DFT results

| formula | symmetry | case | theory | mean atomic volume [Å3/atom] | lab value |
|---|---|---|---|---|---|
| MgPoO<sub>3</sub> | Pnma | - | r2SCAN | 12.1 | - |
| TiFe | Cmmm | - | PBE | 13.1 | TiFe (Pm-3m): volume 13.18 Å³/atom (diffraction) |
| FeB<sub>3</sub>N<sub>4</sub> | P-6m2 | P = 1 GPa | GFN1-xTB (tight binding) | 9.7 | - |
| W<sub>2</sub>Al<sub>3</sub> | I4/mmm | - | PET-MAD-S 1.6 (machine-learned potential) | 15.2 | - |
| C15 Laves phase BaRh<sub>2</sub> | - | - | r2SCAN+SOC | 20.2 | - |
| CdZnSe<sub>2</sub> | R3m | - | LDA | 24.2 | - |
| Ba<sub>2</sub>NiTaO<sub>6</sub> | R3m | - | r2SCAN | 13.8 | - |
| BaRh<sub>2</sub>Sb<sub>2</sub> | P4/nmm | - | r2SCAN+rVV10 | 22.9 | - |
| LaLuAl<sub>2</sub>O<sub>6</sub> | Pmc2<sub>1</sub> | - | r2SCAN | 10.5 | - |
| CsO<sub>3</sub> | P2<sub>1</sub>/c | - | r2SCAN | 20.4 | - |
| VOI2 | Imm2 | - | r2SCAN+U+rVV10 | 25.5 | - |
| BaPtSb | Pnma | - | r2SCAN | 26.4 | - |
| UPuSe<sub>5</sub> | P4<sub>2</sub>mc | - | r2SCAN | 23.2 | - |
| Sr<sub>2</sub>CuO<sub>3</sub> | Immm | - | MACE-MPA-0 (machine-learned potential) | 14.9 | volume 14.54 Å³/atom (diffraction) |
| HfMoO<sub>4</sub> | C2/m | spin-restricted | r2SCAN+rVV10 | 11.3 | - |
| wurtzite ZnO | P6<sub>3</sub>mc | P = 6 GPa | PBEsol | 11.4 | ZnO (P63mc) at ambient pressure: volume 11.90 Å³/atom (293 K, diffraction) |
| TcRh<sub>3</sub> | R-3m | - | r2SCAN | 13.8 | - |
| ThZnP2 | P3m1 | - | HSE06 | 24.0 | - |
| fcc Ir | Fm-3m | +3% biaxial strain in the (001) plane | r2SCAN | 14.7 | unstrained Ir (Fm-3m): volume 14.15 Å³/atom (diffraction) |
| Ag<sub>2</sub>CuIn | P-6m2 | - | PBEsol | 17.0 | - |
| Na2PbSiO5 | P4/nmm | - | r2SCAN | 12.9 | - |
| LiSi5 | P-3m1 | - | r2SCAN+rVV10 | 18.9 | - |
| KNaSe | P63/mmc | - | r2SCAN+rVV10 | 27.3 | KNaSe (Pnma): volume 28.00 Å³/atom (diffraction) |
| SiSn | P-6m2 | - | PET-OMAD-S (machine-learned potential) | 26.8 | - |